Simulation summary

[DFT-HSE06] Er₃Si₅(0001)/Si(111) contact with Sb dopant atoms on interfacial Si sites, 1.3×10¹⁴ per cm² (remark: a coarse k-mesh; a lone dopant may differ; an idealized interface; the same calculation in r2SCAN failed its lab check): ΔSBH for electrons (doped − undoped) = -0.07 eV
[G₀W₀@r2SCAN] InCu₃ (space group Pmmn, no. 59): excited-electron lifetime at 2 eV from one-shot GW = 14.6 fs, G₀W₀ IMFP for 2 eV electrons = 17.0 nm, G₀W₀ IMFP for 5 eV electrons = 4.5 nm, inelastic lifetime τ of 2 eV holes in the G0W0 approximation = 20.4 fs, inelastic scattering length of holes at 2 eV in the G0W0 approximation = 5.1 nm
[HISS] Pt₃Mo (space group Pmmn, no. 59): volume per atom = 14.8 Å^3/atom
[HSE06+D3(BJ)] Ga₂In₂S₃Se (space group R3m, no. 160), neutral sulfur-site vacancy (V(S)) (site 2 of 3), 32-atom cell, from the pure elements (remark: doubtful: it includes the strain energy of another functional's geometry): formation energy = 2.81 eV
[GFN1-xTB (tight binding)] MnP-type NiSi, +1% biaxial strain in the (100) plane (remark: doubtful: it relaxed to a cell whose proportions differ from the given one's by over 8%; without LO-TO splitting): highest phonon wavenumber at q = 0 (without LO–TO splitting) = 287 cm^-1 [lab value: NiSi (Pnma): highest zone-centre phonon = 398 cm⁻¹ (film, Raman scattering at room temperature)]
[DFT-HSE06] monoclinic ZrO₂, fluorine in an interstitial position paired with a calcium-for-zirconium substitution (Fᵢ–Ca(Zr)) (remark: Ca_Zr–F_i(-1) can rearrange into a lower defect; the host may rearrange around Ca_Zr–F_i(-1); Ca_Zr–F_i can rearrange into a lower defect): metastable (-/2-) defect level above the top of the valence band = 2.36 eV, metastable (-/2-) defect level below the bottom of the conduction band = 2.85 eV
[PBEsol+DMFT] Ba2RuPbS6 (space group P4/mmm), at 1 GPa: calculated bandgap energy = 0.00 eV
[DFT-r2SCAN] V₃LaBa₃O₁₂ (space group Cm, no. 8): m*_DOS (electrons) = 5.2 m0, effective density of states in the conduction band at 300 K = 3e+20 cm⁻³, energy offset of the second conduction band from the first = 0.04 eV, hole effective mass m_p* = 21 m0, density of states effective mass of holes = 14 m0, effective density of states for holes at T = 300 K = 1.3e+21 cm⁻³